tetragonal CeRh2Si2 [I4/mmm] | PBE | mean atomic volume: 17 Å³ per atom
tetragonal Co2InTeSe2 [I-4m2] | r2SCAN | ΔEf: -0.3 eV/atom
rhombohedral RaThF6 [R-3] | r2SCAN+rVV10 | ΔEf: -4.3 eV/atom
Mo2B [I4/m] | r2SCAN | mass density: 9.20 g/cc | ΔE vs. competing phases: 17 meV/atom | density of states at the Fermi energy: 0.68 per eV per atom [measured: Mo2B (tetragonal, I4/mcm): density 9.26 g/cm³]
cubic KTaO3 (potassium tantalate) [Pm-3m], +1.2% (001) biaxial strain | r2SCAN | elastic strain energy: 5.331 meV/atom | average in-plane stress (σxx + σyy)/2 (tensile > 0): 5.778 GPa
tetragonal NbMoGe4 [P4/mmm] | r2SCAN | resistivity ρ at 300 K: 23 μΩ cm
CdI2-type palladium ditelluride, +1.6% (0001) biaxial strain | PBEsol | lattice strain Δd/d0 of the (0001) planes: -1.806 %
wurtzstannite copper cadmium germanium sulfide | HSE06 | computed min. direct gap: 1.72 eV [measured: band gap 2.05 eV (orthorhombic wurtzite-like, quoted from earlier experiment)]